Calculated properties

Mn3Ga4 (space group C2/m) by DFT (r2SCAN) -> maximum integrated spin magnetization within an atomic sphere 3.47 Bohr magnetons
Al (space group P6/mmm) by DFT (PBEsol) -> min. optical phonon freq. at Γ (imag. as negative) -78.20 1/cm
AlTi4N3(0001)/CaNb2O4(010) stack by r²SCAN+rVV10 with HSE06 band edges (remark: this method failed a lab check: a barrier's change between two metals on one substrate) -> n-type Schottky barrier 2.06 eV, p-type Schottky barrier 0.03 eV
ZrSe3 (space group P21/m), N on Se's site, site 2e at 0.61 0.25 0.83 by hybrid DFT (HSE06) -> ε(+/0) − E_v 0.04 eV, donor ionization energy (+/0) 1.00 eV, acceptor ionization energy (0/−) 0.46 eV, E_c − ε(0/−) 0.58 eV
BaSiO3 (space group P212121), electrons by HSE06 + SOC -> peak τ-scaled power factor σS²/τ at 300 K 2.7 ×10¹⁰ W/(m K² s), peak τ-scaled power factor σS²/τ at 600 K 7.7 ×10¹⁰ W/(m K² s), peak τ-scaled power factor σS²/τ at 900 K 14 ×10¹⁰ W/(m K² s)
TlAgCsFrCl6 (space group F-43m) by rMGGAC -> effective mass of electrons 0.30 m_e
RuK4O5 (space group C2) by DFT (r2SCAN) -> EFG V_zz (Ru) -25.8 ×10²¹ V/m², η_Q(Ru) 0.50, Ru quadrupolar coupling magnitude 287 MHz, Ru NQR frequency ν_NQR (highest line) 82.3 MHz
NiBa2Si3 (space group P-62m) by DFT (r2SCAN) -> imaginary part of the dielectric constant due to interband transitions at 3 eV 11, imaginary part of the dielectric constant due to interband transitions at 5 eV 7.9
LaMg2(111)/ruthenium(0001) by r²SCAN+rVV10 -> work of separation 3.43 J m⁻², closest atomic contact across the interface 2.43 Å, work function difference (LaMg2 minus Ru) -2.02 eV
Ni2ErB2 (space group C2/c), (310)-oriented surface, terminated by NiB2 over Er by DFT (r2SCAN) -> mean of the two principal surface stresses (tension positive) 1.9 N/m
rubidium auride (110)/rhombohedral indium monoselenide (0001) by r²SCAN+rVV10 -> work of separation 0.30 J m⁻², closest atomic contact across the interface 3.15 Å, interfacial dipole energy -0.82 eV
double perovskite TaScBa2O6 by DD-RSH-CAM -> theoretical direct band gap 5.940 eV; vs observed: band gap 4.66 eV (powder, diffuse reflectance)